Computed values

- Zn₃Ga₂Se₆ (No. 146): r2SCAN energy above hull 23 meV/atom, cohesive energy 3.07 eV/atom, density 5.10 g/cm³
- C8H7N3O4 (P-1): r2SCAN+rVV10 volume 9.2 Å³/atom; vs observed: volume = 9.81 Å³/atom (296 K, diffraction)
- Mg₂Ir (No. 139), (001) slab: r2SCAN work function 3.15 eV
- BaIrSnGe₂ (No. 107): r2SCAN plasma frequency 3.95 eV, rms Fermi velocity 6.49 ×10⁵ m/s, resistivity times mean free path 21.7 ×10⁻¹⁶ Ω m², lowest plasma frequency 3.74 eV, highest plasma frequency 4.33 eV, resistivity times mean free path along best axis 17.3 ×10⁻¹⁶ Ω m²
- I4/mmm MoSi2(001) on Fm-3m BaS(100), fit 2: r2SCAN+rVV10 (remark: this method failed a lab check: work of separation) work of separation 0.714 J/m²
- Ag2(NO3)Br (Pnma), Br vacancy, in equilibrium with the phases into which the crystal would decompose: r2SCAN with HSE06 band edges (remark: By its imaginary polar vibration the perfect crystal would distort at 0 K, and these numbers are for the undistorted form) formation energy with Fermi level at valence band top (charge +1) -0.17 eV
- Sr2Ta3O8 (C2/m): r2SCAN (remark: doubtful: a missing or small moment may come from starting with too little spin, or none) density of states within about 0.4 eV of the Fermi level 0.299 states/eV per atom
- FeNi₉Al₂ (No. 123): r2SCAN elastic constant (C11) 287 GPa, elastic constant (C12) 162 GPa, elastic constant (C13) 164 GPa, elastic constant (C33) 287 GPa, elastic constant (C44) 154 GPa, elastic constant (C66) 152 GPa
- Al3Rh2 (P-3m1): AM05 density of states within about 0.2 eV of the Fermi level 0.572 states/eV per atom
- BaAgTeF (P4/nmm), Te on F's site, in the growth that favours it most: r2SCAN+rVV10 with HSE06 band edges (remark: further charges may be stable) formation energy with Fermi level in mid gap 2.98 eV
- NiCu₂Ga₈ (No. 12): r2SCAN absorption of a small sphere in water (400 to 700 nm) 8.7 μm²/μm³, absorption of a small sphere in water (700 to 1350 nm) 1.9 μm²/μm³
- Y2Ti2O5S2 (I4/mmm), holes: r2SCAN + spin-orbit coupling (remark: The undoped crystal's own electrons and holes change the coefficient by 10 μV/K or more up to 10¹⁸ per cm³ at 900 K, and the second set's often at heavier doping and lower temperature too. Those values hang on the gap, and on giving electrons and holes the same relaxation time. r2SCAN usually makes a gap too narrow. HSE06 gives these bands a gap of 1.91 eV) Seebeck coefficient at 600 K (doping 1e+18 per cm³) 632 μV/K, Seebeck coefficient at 600 K (doping 1e+19 per cm³) 435 μV/K, Seebeck coefficient at 600 K (doping 1e+20 per cm³) 248 μV/K, Seebeck coefficient at 600 K (doping 1e+21 per cm³) 126 μV/K
- gurimite (barium orthovanadate): r2SCAN formation energy -3.15 eV/atom
- WRu6Al5 (Cmmm), (010) surface, ending in Ru2Al2 over WRu2Al: r2SCAN outer atoms move out from slab middle (Al) -0.03 Å, outer atoms move out from slab middle (Ru) -0.04 Å
- Ge(SeO₃)₂ (No. 205): r2SCAN mean Bader charge (Ge) 2.60 e, mean Bader charge (Se) 2.14 e, mean Bader charge (O) -1.15 e
- TiPdIn₂ (No. 123): r2SCAN unscreened plasma energy of free electrons 3.79 eV, least unscreened plasma energy over polarisations 3.55 eV, lowest plasmon 13.83 eV, sunlight absorbed by an opaque piece 46 %, daylight through a 10 nm film 31 %, width of hyperbolic range 0.00 eV